How well do first-principles methods describe hydrophilite (CaCl2)?

### Entropy at 300 K
| source | value | notes |
|---|---|---|
| PBEsol | 111.7 J/(K mol CaCl2) | calculated |
| r²SCAN | 108.4 J/(K mol CaCl2) | calculated |
| expt. | 108.4 J/(mol K) | standard entropy, 298 K |

### Band gap
| source | value | notes |
|---|---|---|
| PBE0 | 7.76 eV | calculated |
| vdW-DF2 | 5.29 eV | calculated |
| PBEsol | 5.38 eV | calculated |
| GW (G₀W₀@LDA) | 8.35 eV | calculated |
| LDA | 5.17 eV | calculated |
| GW (G₀W₀@r2SCAN) | 9.25 eV | calculated |
| HSE06 | 7.03 eV | calculated |
| GW (G₀W₀@PBEsol) | 8.43 eV | calculated |
| r2SCAN+D3(BJ)-ATM | 6.07 eV | calculated |
| revTPSS | 5.72 eV | calculated |
| PBE+D3 | 5.48 eV | calculated |
| r²SCAN | 6.02 eV | calculated |
| DD-RSH-CAM | 9.21 eV | calculated |
| PBE | 5.37 eV | calculated |
| expt. | 10.5 eV | single crystal, XPS and quantum yield |

### Volume
| source | value | notes |
|---|---|---|
| revPBE | 30.51 Å³/atom | calculated |
| HSEsol | 27.47 Å³/atom | calculated |
| r2SCANh | 28.09 Å³/atom | calculated |
| PBEsol+D3 | 26.28 Å³/atom | calculated |
| LDA | 25.63 Å³/atom | calculated |
| PBE0 | 28.75 Å³/atom | calculated |
| PBE | 29.07 Å³/atom | calculated |
| PBEsol | 27.31 Å³/atom | calculated |
| SevenNet-0 (machine-learned potential) | 29.31 Å³/atom | calculated |
| r²SCAN | 28.08 Å³/atom | calculated |
| PBE+D3 | 27.33 Å³/atom | calculated |
| WC | 27.5 Å³/atom | calculated |
| PET-MAD (a learned potential that was trained on r2SCAN), at its own relaxed structure and not DFT's | 28.12 Å³/atom | calculated |
| HSE06 | 28.77 Å³/atom | calculated |
| expt. | 28.09 Å³/atom | diffraction |